{"formula": "SrCuO2 (tetragonal, P4/mmm, Z = 1)", "source": "experimental", "unit cell volume [Å³]": 52.98}
{"formula": "CdYb2Se4 (spinel, Fd-3m, Z = 8)", "source": "experimental", "unit cell volume [Å³]": 1537}
{"formula": "Nb3ClO7 (Pnma, 44 atoms per cell, 293 K, diffraction)", "source": "experimental", "unit cell volume [Å³]": 650.8}
{"formula": "KV4P7O24 (P-1, 72 atoms per cell, diffraction)", "source": "experimental", "unit cell volume [Å³]": 874.9}
{"formula": "Mg3NF3 (cubic, Pm-3m, 7 atoms per cell, powder X-ray diffraction)", "source": "experimental", "unit cell volume [Å³]": 74.94}
{"formula": "HgAl2Se4 (I-4, Z = 2)", "source": "experimental", "unit cell volume [Å³]": 347.6}
{"formula": "Li6VCl8 (Fm-3m, 60 atoms per cell, powder, X-ray diffraction)", "source": "experimental", "unit cell volume [Å³]": 1091}
{"formula": "LaMgGa (P-62m, Z = 3)", "source": "experimental", "unit cell volume [Å³]": 230}
{"formula": "DyOBr (tetragonal layered, DyOCl-type, P4/nmm, Z = 2, 300 K, powder X-ray diffraction)", "source": "experimental", "unit cell volume [Å³]": 122.3}
{"formula": "ErGaCo (Pnma, Z = 4, diffraction)", "source": "experimental", "unit cell volume [Å³]": 211.7}
{"formula": "Ti3Hg (Pm-3n, 8 atoms per cell, diffraction)", "source": "experimental", "unit cell volume [Å³]": 139.6}
{"formula": "MgCr2O4 (cubic spinel, Fd-3m, 56 atoms per cell, 57.1 K, synchrotron X-ray powder diffraction)", "source": "experimental", "unit cell volume [Å³]": 577.7}